DFT-r2SCAN run on monoclinic RaAg3P2O8 (space group C2/m) finished: maximum on-site magnetic moment = 0.41 Bohr magnetons, magnetisation μ_0M = 0.00 T, energy gain of the FM state over the most stable alternative spin configuration = -32 meV per magnetic atom
r2SCAN+U+rVV10 run on monoclinic CrTi2O6 (chromium titanium oxide) (space group C2/m) finished: calculated density = 4.28 g/cc, decomposition energy (negative if stable) = 85 meV/atom
DFT-r2SCAN run on tetragonal TlThN (thallium thorium nitride) (space group P4/nmm) finished: magnetic moment = 0.00 μB per atom
DFT-PBEsol run on W2Al3 (space group I4/mmm), on the lattice of Ru2Al3 finished: ⟨d_NN⟩ = 2.593 Å, average distance from the W site to its 14 nearest neighbors = 2.768 Å
DFT-PBEsol run on bcc metallic lithium, P = 1 GPa finished: D(E) averaged from about 0.2 eV below to about 0.2 eV above E_F = 0.474 states/eV per atom, Fermi velocity averaged over the Fermi surface = 8.276 10⁵ m/s, Hill shear modulus = 4.22 GPa, E_Hill = 11.70 GPa, elastic modulus C11 = 17.66 GPa, elastic modulus C12 = 16.43 GPa [observed: Li (Im-3m) at ambient pressure: shear modulus = 4.24 GPa, C12 = 11.28 GPa (single crystal, 300 K); Li (bcc, Im-3m) at ambient pressure: Young's modulus = 11.47 GPa (83 K), C11 = 13.5 GPa (298 K)]
DFT-PBE run on WNbGeSi3 (space group P4mm) finished: atomic volume = 14.6 Å³ per atom
rev-vdW-DF2 run on cubic Rb3I (rubidium iodide) (space group Pm-3m) finished: calculated density = 1.67 g/cc, decomposition energy (negative if stable) = 200 meV/atom, N(E_F) = 0.74 per eV per atom
VASP (PBE) run on TaC on 2.5 nm HfO2 and 0.5 nm SiO2, oxygen plane with 3 N, contact plane with 4 Mo finished: Vth = 0.148 V, base-10 logarithm of the gate leakage current density = -5.16 A/cm², Φ_m,eff = 4.35 eV
DFT-PBEsol run on Tl (space group P63/mmc), at 2 GPa (remark: without LO-TO splitting) finished: ω_max(Γ) = 98 cm^-1
DFT-PBEsol run on antifluorite rubidium sulphide (space group Fm-3m), +0.8% (001) biaxial strain finished: isotropic aggregate V_P = 3.070 km s⁻¹, polycrystalline transverse sound velocity = 1.637 km s⁻¹, Debye temperature Θ_D from the average sound velocity = 162.5 K
DFT-r2SCAN run on tetragonal TaMn4GaAl2 intermetallic (space group I4/mmm) finished: atomic volume = 14.6 Å³ per atom
PBE+SOC run on FeSi-type BeAu (001), 4.7 Å thick film finished: workfunction = 4.82 eV
DFT-PBEsol run on rhombohedral NbVCP (space group R3m) finished: Debye temperature Θ_D from the average sound velocity = 607.5 K
BLYP run on cubic YNiBi intermetallic (space group F-43m), lattice fixed to that of YPtBi finished: B_0 = 38 GPa
Boltzmann equation in PET-MAD, on a structure that the potential relaxed and DFT didn't run on NaAgMgTe2 (space group P3m1), temperature: 300 finished: off-diagonal fraction κ_OD/κ_L at 300 K (phonon Boltzmann transport, MLFF) = 7 %, fractional four-phonon scattering rate Γ_4/Γ_tot of heat-carrying phonons at 300 K from the Boltzmann transport equation (BTE) using an ML interatomic potential = 17 %, MFP below which phonons contribute 50% of κ_lat at 300 K (ML potential, BTE) = 8.9 nm
DFT-HSE06 run on trigonal CdCaPCl (space group P-3m1) finished: theoretical E_g = 2.41 eV
r2SCAN+rVV10 run on CoO(OH) (space group R3m) finished: magnetic moment = 0.00 μB per atom
DFT-r2SCAN run on monoclinic SmCu2O4 (samarium copper oxide) (space group C2/c) finished: maximal altermagnetic spin-splitting energy = 0.16 eV, average altermagnetic spin splitting = 0.033 eV, energy of the lowest non-altermagnetic order relative to the lowest altermagnetic order = 1.8 meV per magnetic atom
SevenNet-l3i5+D3(BJ) (machine-learned potential) run on trigonal HfSiC2 (space group P3m1) finished: Hill shear modulus = 41.31 GPa, E_Hill = 114.5 GPa, elastic modulus C11 = 240.6 GPa, elastic modulus C12 = 110.1 GPa, elastic modulus C13 = 146.3 GPa, elastic modulus C33 = 218.3 GPa
SCC-DFTB (tight binding) run on cubic Ag (elemental silver) (space group Fm-3m), P = 15 GPa finished: D(E) averaged from about 0.2 eV below to about 0.2 eV above E_F = 0.303 states/eV per atom, Fermi velocity averaged over the Fermi surface = 12.44 10⁵ m/s
MACE-MPA-0 (machine-learned potential) run on cubic trilithium bismuthide finished: enthalpy of formation = -0.54 eV per atom [observed: formation enthalpy = -224 kJ/mol, or -0.581 eV/atom (BiF3 type (D0_3), 298 K)]
DFT (LDA) run on tetragonal LaCoSi (lanthanum cobalt silicide) (space group P4/nmm), (100) facet, 10.0 Å thick film finished: D(E) averaged from about 0.2 eV below to about 0.2 eV above E_F = 0.561 states/eV per atom
DFT-r2SCAN run on tetragonal Li2ZnSiO4 (lithium zinc orthosilicate) (space group P-42m) finished: atomic volume = 10.1 Å³ per atom
DFT-PBEsol run on calcium acetylide-I (space group I4/mmm), uniaxial [110] strain of +0.5% finished: lowest q = 0 optical phonon frequency ν_opt (minus sign if imaginary) = 225.1 cm^-1